{"compound": "β-Mn-type Mo₃Al₂C", "system": "Hg_Al center, site fraction 1/8", "method": "PBEsol", "ΔE_sub [eV]": 0.84}
{"compound": "hexagonal cadmium(II) sulfide", "system": "uniaxial strain ε = -0.75% along [1-100]", "method": "HSE06", "cell volume per atom [Å^3/atom]": 25.4, "measured": "unstrained CdS (P63mc): volume 25.12 Å³/atom (diffraction)"}
{"compound": "CaLa₂SnO₆", "space_group": "R-3, no. 148", "method": "a hybrid's calculation of manganese's light (HSE06 ΔSCF on r²SCAN+U's structure, scaled to measurement)", "Mn²⁺ emission energy [eV]": 1.98}
{"compound": "β-iron tetraphosphide", "system": "at 300 kelvin", "method": "r²SCAN", "intragrain lattice thermal conductivity along a for a grain size of 100 nm [W m⁻¹ K⁻¹]": 26, "lattice thermal conductivity along the b axis within a single 100 nm grain [W m⁻¹ K⁻¹]": 21, "grain-interior phonon thermal conductivity parallel to c at 100 nm grain size [W m⁻¹ K⁻¹]": 20}
{"compound": "YSc₂Zr", "space_group": "Amm2, no. 38", "method": "r²SCAN", "PDOS(EF) of yttrium 4d orbitals per eV per atom of Y": 1.09, "PDOS(EF) of scandium 3d orbitals per eV per atom of Sc": 1.11, "PDOS(EF) of zirconium 4d orbitals per eV per atom of Zr": 1.22}
{"compound": "CuCo₂Se₃", "space_group": "R3m, no. 160", "method": "r²SCAN+rVV10", "highest magnetic moment on any atom [Bohr magnetons]": 2.22, "μ_0M_s [T]": 0.00}
{"compound": "Cs₂Pt(NO₃)₅", "space_group": "P3₂21, no. 154", "method": "r²SCAN", "Pt spin moment magnitude (with SOC) [Bohr magnetons]": 0.49, "net spin magnetisation including spin-orbit coupling [μB per formula unit]": 0.99}
{"compound": "Hf₂Al₃C₄", "space_group": "P6₃/mmc, no. 194", "method": "r²SCAN", "ρλ along the worst axis [×10⁻¹⁶ Ω m²]": 862}
{"compound": "Pd₂PtAg", "space_group": "P4/mmm, no. 123", "method": "EAM (force field)", "remark": "without LO-TO splitting", "highest-frequency Γ mode without LO–TO splitting [cm-1]": 194}
{"compound": "monolayer α-In2Se3 (tetrahedral In down) on 1T-TaS2", "method": "r²SCAN+rVV10", "ideal work of separation (unrelaxed) [J/m²]": 0.254, "interface distance d [Å]": 3.30, "contact work function [eV]": 5.19, "vacuum level shift on adding the 2D layer [eV]": 1.29}
{"compound": "Cs₃La₃HfS₈", "space_group": "R-3m, no. 166", "method": "r²SCAN+rVV10 shifted to the HSE06 gap", "lowest photon energy with direct absorption coefficient α_dir ≥ 1 μm⁻¹ [eV]": 3.22, "theoretical E_onset − Eg [eV]": 0.26, "lowest photon energy with direct absorption coefficient α_dir ≥ 10 μm⁻¹ [eV]": 3.65, "linear absorption coefficient (direct transitions, 589 nm) [per μm]": 0.00, "ideal PCE at 0.5 μm absorber thickness (direct transitions only) [%]": 2.8}
{"compound": "teepleite (Na₂[B(OH)₄]Cl)", "method": "HSE06", "ε_inf": 2.28, "index of refraction (n)": 1.51, "double refraction": 0.015, "normal-incidence reflectance below the band gap": 0.041, "electronic polarisability [Å³ per formula unit]": 8.91, "measured": "refractive index 1.503 (at 589 nm, along c)"}
{"compound": "MnCu₄S₅", "space_group": "I-4, no. 82", "system": "-2% (001) biaxial strain", "method": "HSE06", "DOS within ~0.2 eV of EF [states/eV per atom]": 0.253, "spin polarization near the Fermi level [%]": 94.91, "largest local magnetic moment (spin contribution) [Bohr magnetons]": 3.255}
{"compound": "vanadia", "space_group": "Cmcm, no. 63", "system": "F_O center, 8f position, fractional coordinates 0, 0.04, 0.12, with the compound's decomposition products as reservoirs", "method": "r²SCAN+rVV10 with HSE06 band edges", "defect formation energy at the valence band maximum (q = +1) [eV]": -1.51, "defect formation energy at the valence band maximum (q = 0) [eV]": 1.10}
{"compound": "cubic Laves phase NpRu₂", "method": "r²SCAN", "Re εr at 633 nm wavelength": -8.2, "imaginary part of the dielectric function at 633 nm": 38}
{"compound": "NiRh₂Zn₃", "space_group": "P4/mmm, no. 123", "method": "optB88-vdW", "theoretical band-gap energy [eV]": 0.00}
{"compound": "pseudobrookite magnesium dititanate", "system": "r²SCAN-relaxed geometry", "method": "B3LYP", "theoretical direct band gap [eV]": 4.78, "measured": "band gap 3.4 eV (pseudobrookite)"}
{"compound": "a-Si₂₂.₅Al₁₁.₇Zr₄.₇O₃₉.₈N₂₁.₄", "method": "r²SCAN+rVV10", "remark": "a learned potential made the glass; this method failed its lab check; its conductivities tend to be low", "κAF(100 K) [W m⁻¹ K⁻¹]": 0.449, "κAF(150 K) [W m⁻¹ K⁻¹]": 0.680, "κAF(200 K) [W m⁻¹ K⁻¹]": 0.853, "κAF(250 K) [W m⁻¹ K⁻¹]": 0.981, "κAF(400 K) [W m⁻¹ K⁻¹]": 1.21, "κAF(500 K) [W m⁻¹ K⁻¹]": 1.29}
{"compound": "SrMnGe", "space_group": "P4/nmm, no. 129", "system": "+2% strain along [001], no Poisson relaxation", "method": "PBEsol", "net spin moment [μB per atom]": 0.74}
{"compound": "D024 TiNi₃", "method": "r²SCANh", "aggregate shear modulus [GPa]": 113, "isotropic Young's modulus [GPa]": 289, "polycrystalline Poisson's ratio ν": 0.283, "C11 [GPa]": 386, "C12 [GPa]": 151, "C13 [GPa]": 127}
{"compound": "Pm-3m ThRh3(100) on P-62m CaAgP(10-10)", "method": "r²SCAN+rVV10", "closest atomic contact across the interface [Å]": 2.25, "potential step due to the interface dipole [eV]": 1.17}
{"compound": "CaPbTl₂Se₂Br₂", "space_group": "R3m, no. 160", "method": "r²SCAN+rVV10", "hole effective mass (harmonic mean over directions) [m_0]": 0.396}
{"compound": "silicon dioxide", "system": "migration of the Al interstitial, α-quartz, +3 charge state", "method": "HSE06", "remark": "this method missed its lab check", "energy barrier to migration along [0 0 1] [eV]": 0.17}
{"compound": "Ca₂LaMoO₆", "space_group": "P-1, no. 2", "method": "r²SCAN+U", "energy offset ΔE to the next same-spin valence band [eV]": 1.56}